Simulation summary

With vdW-DF-C09, we obtain for rhombohedral Li$_4$AgI$_5$ (space group R3m, No. 160) a harmonic average of the effective mass of holes over crystal directions of 0.719 m0.
With HSE06 with spin–orbit coupling, we obtain for electron carriers in tetragonal indium sulfide (In$_2$S$_3$) (space group I4$_1$/amd, No. 141) a Seebeck coefficient at 300 K and a carrier concentration of 1e+18 cm⁻³ of -280 μV K⁻¹, a Seebeck coefficient at 300 K and a carrier concentration of 1e+19 cm⁻³ of -111 μV K⁻¹ and a Seebeck coefficient at 300 K and a carrier concentration of 1e+20 cm⁻³ of -29 μV K⁻¹.
With r²SCAN+rVV10, we obtain for Ba3Se2S (space group C2/c) a bulk modulus K of 42 GPa.
Calculations on orthorhombic LiBaSr$_2$Sc$_2$GaAs$_2$O$_5$ (space group Imma, No. 74) with AMSET (on r²SCAN's bands) yield an electron drift mobility in the PV cell of 10.5 cm²/Vs and a hole mobility μ$_p$ in the solar cell of 13.4 cm²/Vs.
With r2SCAN meta-GGA, we obtain for orthorhombic YCoGe$_2$ (space group Immm, No. 71) an Y 4d electron count per atom (filled states) of 2.2, a DOS-weighted average of E − E$_F$ over occupied Y 4d states of -2.79 eV, a Co 3d electron count per atom (filled states) of 8.0, a DOS-weighted average of E − E$_F$ over occupied Co 3d states of -1.52 eV, a Ge 4s electron count per atom (filled states) of 1.4 and a DOS-weighted average of E − E$_F$ over occupied Ge 4s states of -8.74 eV.
Calculations on rhombohedral InGa$_5$As$_4$ (space group R3m, No. 160) with r²SCAN+rVV10 yield an In 5s electron count per atom (filled states) of 1.1, a DOS-weighted average of E − E$_F$ over occupied In 5s states of -5.23 eV, an In 5p electron count per atom (filled states) of 1.8, a DOS-weighted average of E − E$_F$ over occupied In 5p states of -2.84 eV, a Ga 4s electron count per atom (filled states) of 1.1 and a DOS-weighted average of E − E$_F$ over occupied Ga 4s states of -6.87 eV.
Calculations on tetragonal Nb$_5$Si$_2$P (space group I4/mcm, No. 140) with r2SCAN meta-GGA yield an imaginary part of the interband dielectric function at 3 eV of 16 and an imaginary part of the interband dielectric function at 5 eV of 12.
Calculations on half-Heusler GdAuPb with r2SCAN meta-GGA yield an E$_f$ of -0.79 eV/atom.
Calculations on cubic Ni$_3$Zn (space group Pm$\bar{3}$m, No. 221) with r2SCAN meta-GGA yield an E$_f$ of -0.10 eV/atom.
Calculations on the silicon(100)/tungsten disilicide interface, with interfacial B with r²SCAN with HSE06 band edges (remark: this method failed its lab check) yield an n-SBH of 0.61 eV and a p-SBH of 0.51 eV.
Calculations on Zr2CN (space group P3m1) with optB88-vdW (remark: doubtful: it includes the strain energy of another functional's geometry) yield an E$_f$ of -1.58 eV/atom.
With r²SCAN+rVV10 with HSE06 band edges, we obtain for Se vacancy in Si2Se3S (space group Cm) (site 2a at 0.12 0 0.35, in the growth that favours it most) an energy of defect formation with the Fermi level at the gap centre of 1.49 eV.
Calculations on rhombohedral Au$_2$SnBi (space group R$\bar{3}$m, No. 166) with r2SCAN meta-GGA yield an imaginary part of the interband dielectric function at 0.5 eV of 136, an imaginary part of the interband dielectric function at 0.75 eV of 48, an imaginary part of the interband dielectric function at 1 eV of 33, an imaginary part of the interband dielectric function at 1.25 eV of 28, an imaginary part of the interband dielectric function at 1.5 eV of 27 and an imaginary part of the interband dielectric function at 2 eV of 21.
Calculations on a $\mathrm{Sn_{Al}}$ center (next to 4 Co and 4 Ni) in orthorhombic CoNi$_3$Al$_4$ (space group Pmmm, No. 47) (sublattice concentration 1/16) with r2SCAN meta-GGA yield a density of states N(E) averaged over approximately E$_F$ ± 0.4 eV of 0.436 states/eV per atom, a spin polarisation near the Fermi level of -14.64 %, a cell spin magnetic moment of 3.705 μ_B and a largest local spin magnetic moment μ$_{spin}$ of 0.902 μ_B.
With HSEsol, we obtain for monoclinic TiMnAu$_6$ (space group C2/m, No. 12) a density of states N(E) averaged over approximately E$_F$ ± 0.2 eV of 0.250 states/eV per atom, a spin polarisation near the Fermi level of -11.99 % and a largest local spin magnetic moment μ$_{spin}$ of 4.558 μ_B.
Calculations on monoclinic Ag$_3$InF$_7$ (space group Cm, No. 8) with r2SCAN meta-GGA yield a zz component of the In electric-field-gradient tensor in its principal axis system of 3.76 ×10²¹ V/m², an In-site field-gradient asymmetry parameter of 0.91, a magnitude of e²qQ/h at the In site of 70.2 MHz and a highest-frequency In NQR line of 10.9 MHz.
Calculations on YRh4Ga6 (space group P-6m2) with r2SCAN meta-GGA yield an average Y Bader charge of 1.78 e, an average Rh Bader charge of -1.02 e and an average Ga Bader charge of 0.38 e.
Calculations on cubic InScCu$_4$ (space group F$\bar{4}$3m, No. 216) with HISS yield a softest optical mode frequency at q = 0 (negative if unstable) of 104.3 1/cm.
Calculations on tetragonal Tl$_3$Mn$_2$Br$_2$Cl$_5$ (space group I4/mmm, No. 139) with r²SCAN+U+rVV10 yield a Mn spin moment magnitude (with SOC) of 4.42 μ_B.
Calculations on a nearest-neighbor $\mathrm{Ga_{Zn}}$–$\mathrm{Li_{Zn}}$ pair in wurtzite zinc oxide (space group P6$_3$mc, No. 186) with HSE06 hybrid DFT (remark: Li_Zn probably holds its hole too weakly here) yield a pair binding energy for Fermi energy at mid-gap (isolated defects minus complex) of 0.54 eV and a pair binding energy for Fermi energy at the conduction band edge (isolated defects minus complex) of 0.54 eV.
With HSE06 hybrid DFT, we obtain for hexagonal Zr$_3$Ti$_3$Ge$_2$As (space group P$\bar{6}$2m, No. 189) an E$_f$ of -0.97 eV/atom.
With r²SCAN+U, we obtain for triclinic SrCoRhO$_6$ (space group P1, No. 1) an elastic stiffness constant C$_{24}$ of -1.2 GPa, an elastic stiffness constant C$_{25}$ of -17.6 GPa, an elastic stiffness constant C$_{26}$ of -3.3 GPa, an elastic stiffness constant C$_{34}$ of 0.6 GPa, an elastic stiffness constant C$_{35}$ of 0.2 GPa and an elastic stiffness constant C$_{36}$ of 0.7 GPa.
In the lab, undoped YTaO4 (C2/c) shows a band gap of 5.0 eV (transmittance). With DFT (PBEsol), we obtain for a $\mathrm{Ru_{Ta}}$ center in M-type yttrium tantalate (sublattice concentration 1/4) (remark: doubtful) a calculated largest gap near E$_F$ of 0.938 eV.
Calculations on Nb5Cr4Ru (space group P4/mmm) with r2SCAN meta-GGA yield a Drude plasma frequency of 5.23 eV, an rms electron group velocity at E$_F$ of 4.90 ×10⁵ m/s, a ρ$_{0λ}$ product of 9.77 ×10⁻¹⁶ Ω m², a ħω_p,min of 4.31 eV, a Drude plasma energy (maximum over directions) of 5.63 eV and a ρλ along the most favorable axis of 8.26 ×10⁻¹⁶ Ω m².
Calculations on Y on Ba's site in BaPd(SO4)2 (space group C2/m) with r²SCAN with HSE06 band edges yield a number of unpaired spins in charge state +1 of 0.00 and a number of unpaired spins in charge state 0 of 1.
With r²SCAN+rVV10, we obtain for Mn2Au3Sb3 (space group P-1) a calculated VBM–CBM gap of 0.00 eV.
Calculations on post-perovskite sodium zinc fluoride with HSE06 hybrid DFT yield a calculated VBM–CBM gap of 6.76 eV.
With r2SCAN meta-GGA, we obtain for the (21-31) surface of Y3IrO6 (space group R-3) (remark: may be polar) a surface energy per unit area of 1.35 J/m2.
With rMS-RPBEl, we obtain for tetragonal La$_2$IrAg (space group P4/mmm, No. 123) an E$_f$ of -0.39 eV/atom.
With DFT (PBEsol), we obtain for monoclinic La$_2$HfZrO$_7$ (space group Cm, No. 8) a softest optical mode frequency at q = 0 (negative if unstable) of 78.68 1/cm, a mean electronic dielectric constant ε$_∞$ of 3.824 and a n$_∞$ (orientational average) of 1.956.
With r²SCAN+rVV10, we obtain for amorphous Si$_{0.33}$Al$_{0.28}$Mg$_{0.23}$B$_{0.16}$O$_{0.665}$N$_{0.59}$ (remark: a learned potential made the glass) a longitudinal elastic wave speed of 8.33 km/s and a S-wave velocity of 4.69 km/s.
Calculations on GeSe2 (space group I4/mcm) with HSE06 hybrid DFT (remark: without LO-TO splitting) yield a highest phonon wavenumber at q = 0 (without LO–TO splitting) of 276 1/cm.